Simulation summary

With DFT (r2SCAN), we obtain for YOs₂Si₂ [I4/mmm, no. 139] a phonon-limited resistivity at 300 K of 17.8 μΩ cm.
Calculations on rock-salt sodium fluoride [Fm3̄m, no. 225] (-3% uniaxial strain along [110], other dimensions held) with GW (G0W0 from PBEsol) yield a calculated band gap of 10.78 eV. Experimentally, unstrained NaF (Fm-3m) has a band gap of 11.5 eV (approximate value).
Calculations on Sn in Si(001) under +4% strain exposed to Br at Δμ_Br = −0.4 eV with r2SCAN yield a surface energy of 0.694 J/m², a clearing potential of -1.12 eV, a distance to a phase boundary of 0.67 eV and a segregation energy of -0.175 eV.
Calculations on rutile GeO2 [P42/mnm] with HSE06@PBE yield a calculated band gap of 3.42 eV. When it is measured, the band gap is 4.68 eV (rutile).
Calculations on BaNH [I4mm] with hybrid DFT (HSE06) yield a calculated band gap of 2.71 eV.
With PET-OMat-S (machine-learned potential), we obtain for B2 ZrRu a volume of 17.5 Å³/atom. Measurements on it find a volume of 17.21 Å³/atom (diffraction).
Calculations on zinc-blende cadmium(II) telluride (+2.25% biaxial strain in the (111) plane) with DFT (LDA) yield a volume of 34.0 Å³/atom. Experimentally, unstrained CdTe (F-43m) has a volume of 34.01 Å³/atom (diffraction).
Calculations on Ba₂Cu₂Ga [R3̄m, no. 166] with DFT (r2SCAN) yield a volume of 31.1 Å³/atom.
With r2SCAN+rVV10, we obtain for Li₂ThBi₂ [P3̄m1, no. 164] a density of 7.82 g/cm³, an energy above competing phases of 6 meV/atom and a cohesive energy of 3.66 eV/atom.
With DFT (r2SCAN), we obtain for Ca₆Ga₇Nb₃O₂₄ [R3̄c, no. 167] a volume of 12.2 Å³/atom.
With hybrid DFT (HSE06), we obtain for GaB₂F₇ [Cm, no. 8] a calculated band gap of 6.82 eV.
Calculations on ZnSb₂O₃Cl₂ [Pnma, no. 62] with r2SCAN+D4 yield a density of 4.64 g/cm³ and an energy above competing phases of -23 meV/atom.
With DFT-PBEsol, we obtain for γ-titanium monoaluminide (-1.6% uniaxial strain along [110]) a mean transverse strain of 0.591 %.
With PET-OMAD-S (machine-learned potential), we obtain for Sc₄SeS₃ [Pm3̄m, no. 221] a transverse speed of sound in a polycrystal of 3.601 km/s and an elastic Debye temperature of 458.2 K.
With PBE+D3(BJ), we obtain for Hg₂MgS₂Se [I4̄m2, no. 119] a hole mass (harmonic mean over directions) of 0.158 m_e.
With DFT (r2SCAN), we obtain for Li₂CoP₂ [P4̄m2, no. 115] a density of 2.91 g/cm³, a cohesive energy of 3.22 eV/atom and a states at Fermi level of 0.517 per eV per atom.